{"formula": "monoclinic LuNiO₃", "sg": "#14", "xc": "r2SCAN+U", "average volume per atom [Å³/atom]": 10.3, "experimental value": "volume 10.31 Å³/atom (diffraction)"}
{"formula": "Ba5InTe6", "sg": "C2/m", "xc": "r2SCAN+rVV10", "effective hole mass along a direction tilted 7° from the c axis [m_e]": 4.9, "hole eff. mass (7° from bc-plane normal) [m_e]": 5.8, "hole mass along the b-axis [m_e]": 6.5}
{"formula": "rhombohedral Ge₇Si₆C₃", "sg": "#160", "case": "under an applied pressure of 12 GPa", "xc": "PBEsol", "average volume per atom [Å³/atom]": 15.5}
{"formula": "Ti2MoFe6", "sg": "P-62m", "xc": "r2SCAN", "K_0 [GPa]": 159}
{"formula": "orthorhombic YPdSn₃", "sg": "#65", "xc": "r2SCAN", "reflectance at 450 nm [%]": 56, "reflectance at 550 nm [%]": 58, "reflectance at 633 nm [%]": 59, "reflectance at 650 nm [%]": 59}
{"formula": "tetragonal MnCr₃Co", "sg": "#107", "xc": "PBEsol", "density of electronic states g(E) within roughly 0.2 eV on either side of the Fermi level [states/eV per atom]": 1.126, "spin polarization near the Fermi level [%]": -6.22, "maximum local spin moment [μ_B]": 1.368}
{"formula": "orthorhombic Ca₂FeGaO₅", "sg": "#62", "xc": "r2SCAN+U", "average volume per atom [Å³/atom]": 12.3, "experimental value": "volume 12.31 Å³/atom (diffraction)"}
{"formula": "Ag2(NO3)Br", "sg": "Pnma", "case": "Ag vacancy, site 4c at 0.26 0.25 0.97, in equilibrium with the phases into which the crystal would decompose", "xc": "r2SCAN with HSE06 band edges", "remark": "further charges may be stable; By its imaginary polar vibration the perfect crystal would distort at 0 K, and these numbers are for the undistorted form", "formation energy (charge 0, Fermi level at VBM) [eV]": 0.40, "formation energy (charge -1, Fermi level at VBM) [eV]": 1.38}
{"formula": "BaSrC2O6", "sg": "Pm", "xc": "PBEsol", "mean electronic dielectric constant ε_∞": 2.823, "polarization-averaged long-wavelength refractive index": 1.680}
{"formula": "monoclinic Ba₃P₂Se₈", "sg": "#14", "case": "Y_Ba defect, crystallographic site 4e at (0.08, 0.01, 0.15), synthesis conditions most favoring the defect", "xc": "r2SCAN+rVV10 with HSE06 band edges", "remark": "further charges may be stable", "formation energy (charge +1, Fermi level at VBM) [eV]": 0.46, "formation energy (charge -1, Fermi level at VBM) [eV]": 3.90}
{"formula": "NaNbO₃/NaSbO₃ heterojunction grown on LaAlO₃(001)", "xc": "a dielectric-dependent hybrid+SOC", "remark": "this method failed a lab check: barrier for electrons", "band offset CBM(NaSbO₃) − CBM(NaNbO₃) [eV]": -0.278}
{"formula": "monoclinic HfO2", "sg": "P21/c", "case": "La on Hf's site next to Lu on Hf's site", "xc": "PBE0", "pairing energy (positive means attraction) for La_Hf⁻ + Lu_Hf⁻ → (La_Hf–Lu_Hf)²⁻ [eV]": -0.16}
{"formula": "ZrO₂(101) [P4₂/nmc] covered by YH₂(111) [Fm-3m]", "xc": "r2SCAN+rVV10", "remark": "this method failed a lab check: work of separation", "W_sep [J/m2]": 2.07}
{"formula": "Ti4GeC3", "sg": "P63/mmc", "case": "(10-10) surface, ending in Ge (out of Ti2GeC2) over 2 Ti (out of Ti4C2), 2 C (out of Ti2GeC2), Ti2Ge (out of Ti2GeC2), Ti2C2 (out of Ti4C2), Ti2C2 (out of Ti2GeC2) and Ti2GeC2", "xc": "r2SCAN", "outward relaxation of surface Ge atoms relative to the slab center [Å]": -0.12}
{"formula": "monoclinic Sc₂IrGe₂", "sg": "#12", "xc": "r2SCAN", "calculated energy gap [eV]": 0.00}
{"formula": "scheelite-type CaMoO4", "sg": "I41/a", "case": "Ca on Mo's site", "xc": "r2SCAN with HSE06 band edges", "ZPL for capture of a valence-band hole (initial charge state -2) [eV]": 2.57, "lattice relaxation energy for hole capture by the -2 charge state [eV]": 1.08, "average vibrational quantum for hole capture by a center of charge -2 [meV]": 33, "lower bound on the HR factor for hole capture at charge -2": 33.0, "classical barrier ΔE_b for non-radiative hole capture in the -2 charge state [eV]": 0.52, "emission peak energy for radiative hole capture in charge state -2 [eV]": 1.49}